Computed values

## Cs2KAg3As2 (R-3m)
HSE06 results
computed direct gap Eg^dir: 2.22 eV
bandgap calculated with spin–orbit coupling (SOC): 1.93 eV

## MgCoGe2O6 (C2/c)
r2SCAN+U results
rigidity modulus: 66 GPa
elastic modulus (E): 170 GPa

## baddeleyite-type titanium dioxide (P2_1/c), under biaxial strain of +1.5% in the (001) plane
PBEsol results
atomic volume: 9.7 A^3/atom
observed: unstrained TiO2 (P21/c): volume 8.68 Å³/atom (diffraction)

## LaFe2B6 (Immm)
r²SCAN results
compression modulus: 193 GPa

## RhV3Te8 (C2/m)
r2SCAN+rVV10 results
closest interlayer contact distance: 3.87 Å

## a-TaZrYScOx (Ta:Zr:Y:Sc = 34:30:20:16)
r2SCAN+rVV10 results
remark: a learned potential made the glass; this method failed its lab check; its conductivities tend to be low
Allen–Feldman thermal conductivity κAF at 300 K: 0.859 W/(m K)
thermal diffusivity α at 300 K: 0.356 mm²/s

## V3Cr3Sn2 (R32), 1/1 SL
HSE06 results
computed energy gap: 0.00 eV

## Ca2PtAu(010) (Amm2), 3.9 Å thick
PBEsol results
surface formation energy: 0.87 J/m^2

## CrMoAs22Te12Se24 (P1)
r2SCAN+rVV10 results
rigidity modulus: 19 GPa
elastic modulus (E): 46 GPa

## Hf4N3 (R-3m)
r²SCAN results
highest Γ-point phonon frequency without LO–TO splitting: 535 cm⁻¹

## CsYCoBr6 (C2)
r2SCAN+U+rVV10 results
net magnetic moment μ: 0.33 μB per atom

## ZnAl2 (P4/nmm)
r2SCAN+rVV10 results
atomic volume: 15.3 A^3/atom